DFT results

Within DFT (r2SCAN), LaY3N4 (space group P2/c, monoclinic) is found to have a volume of 15.7 Å³/atom. silver tetraiodomercurate (Ag2HgI4) (space group I-42m, tetragonal) was studied in hybrid DFT (HSE06), where its volume equals 40.0 Å³/atom. Measurements on Ag2HgI4 (I-4) find a volume of 36.01 Å³/atom (diffraction). Within PET-OMat-S (machine-learned potential), Pt5CuAl4 (space group P4/mmm, tetragonal) is found to have a volume of 14.5 Å³/atom. Sn2Pb3Si3 (space group Cmm2, orthorhombic) (+0.5% (001) biaxial strain) was studied in PET-MAD-S 1.6 (machine-learned potential), where its volume equals 31.2 Å³/atom. Sc3Pt2In3 (space group P-62m, hexagonal) was studied in DFT (r2SCAN), where its volume equals 20.2 Å³/atom. LuPtAs (space group P63/mmc, hexagonal) was studied in DFT (r2SCAN), where its volume equals 19.3 Å³/atom. Ti2ZrS4Se2 (space group P3m1) (+1% biaxial strain in the (0001) plane) was studied in rVV10, where its volume equals 22.0 Å³/atom. Nb3Co4Ge4 (space group Immm, orthorhombic) was studied in SevenNet-l3i5 (machine-learned potential), where its volume equals 14.1 Å³/atom.